Computed values

- Cu3Si in P63/mmc: r²SCAN incompressibility 165 GPa
- Sr2Zn3 in Cmcm: r²SCAN incompressibility 31 GPa
- 1T-SnSe2 in P-3m1: r²SCAN+rVV10 incompressibility 33 GPa
- Ba3P2O in Pbam: r²SCAN+rVV10 incompressibility 45 GPa
- CaAg2Al2 in P4/nmm: r²SCAN incompressibility 70 GPa
- rocksalt BeTe: r²SCAN incompressibility 68 GPa [experimental value: BeTe (F-43m): bulk modulus = 66.8 GPa]
- Ti3Cu4Sn2 in P-62m: r²SCAN incompressibility 129 GPa
- NiAsSe in P213: r²SCAN incompressibility 109 GPa
- Pt2Ge5 in C2/c: r²SCAN incompressibility 123 GPa
- Tl2TiO5 in Pnma: r²SCAN+rVV10 incompressibility 163 GPa
- SrSiN2 in C2/c: r²SCAN incompressibility 141 GPa
- V2IrC in P63/mmc: r²SCAN incompressibility 293 GPa
- BaSr3Pd in Pm-3m: PET-OMat-S (machine-learned potential) incompressibility 19 GPa
- La5InS8 in I-4: r²SCAN incompressibility 66 GPa
- Li3BN2 in P21/c: r²SCAN incompressibility 66 GPa
- ReB2-type RuB2 in P63/mmc: r²SCAN incompressibility 312 GPa [experimental value: RuB2 (Pmmn): bulk modulus = 281 GPa (X-ray diffraction under pressure)]